## GeMn3Si2Ti3 (space group No. 189)
r2SCAN results
shear modulus G: 77 GPa
elastic modulus (E): 191 GPa

## CoO3Zn (space group No. 2)
r2SCAN+U results
shear modulus G: 64.4 GPa
elastic modulus (E): 174 GPa
Poisson ratio: 0.35
mass density: 6.05 g/cm³
inverse volume compressibility: 188 GPa
universal elastic anisotropy index: 1.7

## AuNb6Pd (space group No. 200)
r2SCAN results
shear modulus G: 71.8 GPa
elastic modulus (E): 192 GPa
Poisson ratio: 0.34
mass density: 10.2 g/cm³
inverse volume compressibility: 194 GPa
universal elastic anisotropy index: 1.1

## Cs2Te2 (space group Pbam)
r2SCAN results
shear modulus G: 8 GPa
elastic modulus (E): 20 GPa

## In3Mg4Rh2 (space group No. 12)
r2SCAN results
shear modulus G: 32.5 GPa
elastic modulus (E): 84.4 GPa
Poisson ratio: 0.30
mass density: 6.09 g/cm³
inverse volume compressibility: 64.5 GPa
universal elastic anisotropy index: 1.3

## CTa2Te2 (space group No. 164)
r2SCAN+rVV10 results
shear modulus G: 49.9 GPa
elastic modulus (E): 119 GPa
Poisson ratio: 0.19
mass density: 10.6 g/cm³
inverse volume compressibility: 53.3 GPa
universal elastic anisotropy index: 2.5

## BiCa4SSb (space group No. 107)
r2SCAN+rVV10 results
shear modulus G: 26.6 GPa
elastic modulus (E): 66.1 GPa
Poisson ratio: 0.24
mass density: 4.00 g/cm³
inverse volume compressibility: 42.6 GPa
universal elastic anisotropy index: 1.1

## AuLaSSn (space group No. 166)
r2SCAN+rVV10 results
shear modulus G: 14.3 GPa
elastic modulus (E): 40.1 GPa
Poisson ratio: 0.40
mass density: 7.57 g/cm³
inverse volume compressibility: 67.2 GPa
universal elastic anisotropy index: 1.8

## AgCd2InS4 (space group Cm)
r2SCAN+rVV10 results
shear modulus G: 14 GPa
elastic modulus (E): 40 GPa

## C4Sc2Zr3 (space group No. 12)
r2SCAN results
shear modulus G: 118 GPa
elastic modulus (E): 284 GPa

## CuF2O6S2 (space group No. 2)
r2SCAN+rVV10 results
shear modulus G: 16.8 GPa
elastic modulus (E): 41.0 GPa
Poisson ratio: 0.22
mass density: 3.10 g/cm³
inverse volume compressibility: 22.4 GPa
universal elastic anisotropy index: 1.6

## Ba6NSn2 (space group No. 14)
r2SCAN results
shear modulus G: 14.8 GPa
elastic modulus (E): 35.3 GPa
Poisson ratio: 0.19
mass density: 5.02 g/cm³
inverse volume compressibility: 18.9 GPa
universal elastic anisotropy index: 0.11

## B3InO9Sr3 (space group No. 148)
r2SCAN results
shear modulus G: 47 GPa
elastic modulus (E): 119 GPa

## CuSn6Y2 (space group No. 65)
r2SCAN results
shear modulus G: 38.9 GPa
elastic modulus (E): 97.5 GPa
Poisson ratio: 0.25
mass density: 7.12 g/cm³
inverse volume compressibility: 65.7 GPa
universal elastic anisotropy index: 0.25

## O7Sc2Si2 (space group No. 14)
r2SCAN+rVV10 results
shear modulus G: 81 GPa
elastic modulus (E): 210 GPa
measured: O7Sc2Si2 (beta (type C), C2/m): Young's modulus 229 GPa (ceramic, 300 K, nanoindentation)

## Nb2ReTa (space group No. 225)
r2SCAN results
shear modulus G: 69 GPa
elastic modulus (E): 189 GPa

## BiLaTe (space group No. 129)
r2SCAN+rVV10 results
shear modulus G: 32.3 GPa
elastic modulus (E): 81.5 GPa
Poisson ratio: 0.26
mass density: 8.09 g/cm³
inverse volume compressibility: 56.0 GPa
universal elastic anisotropy index: 0.79

## AgAlSc (space group No. 194)
r2SCAN results
shear modulus G: 52.5 GPa
elastic modulus (E): 132 GPa
Poisson ratio: 0.26
mass density: 5.32 g/cm³
inverse volume compressibility: 86.8 GPa
universal elastic anisotropy index: 0.29

## CMg2OSc6 (space group No. 225)
r2SCAN results
shear modulus G: 54.5 GPa
elastic modulus (E): 135 GPa
Poisson ratio: 0.24
mass density: 3.05 g/cm³
inverse volume compressibility: 88.0 GPa
universal elastic anisotropy index: 1.0

## C14H24Ag2F4O4S4 (space group No. 2)
r2SCAN+rVV10 results
shear modulus G: 6.5 GPa
elastic modulus (E): 17.2 GPa
Poisson ratio: 0.33
mass density: 2.16 g/cm³
inverse volume compressibility: 15.9 GPa
universal elastic anisotropy index: 1.4

## Pt3Sr (space group No. 166)
r2SCAN results
shear modulus G: 62.2 GPa
elastic modulus (E): 164 GPa
Poisson ratio: 0.32
mass density: 14.5 g/cm³
inverse volume compressibility: 150 GPa
universal elastic anisotropy index: 0.23

## PdPtRhSc (space group No. 47)
r2SCAN results
shear modulus G: 84.0 GPa
elastic modulus (E): 220 GPa
Poisson ratio: 0.31
mass density: 12.1 g/cm³
inverse volume compressibility: 193 GPa
universal elastic anisotropy index: 0.52

## FeGa2MgRu4 (space group No. 123)
r2SCAN results
shear modulus G: 102 GPa
elastic modulus (E): 263 GPa
Poisson ratio: 0.28
mass density: 9.56 g/cm³
inverse volume compressibility: 203 GPa
universal elastic anisotropy index: 0.70

## Al3ScZr12 (space group No. 123)
r2SCAN results
shear modulus G: 49.2 GPa
elastic modulus (E): 126 GPa
Poisson ratio: 0.28
mass density: 5.86 g/cm³
inverse volume compressibility: 95.5 GPa
universal elastic anisotropy index: 0.64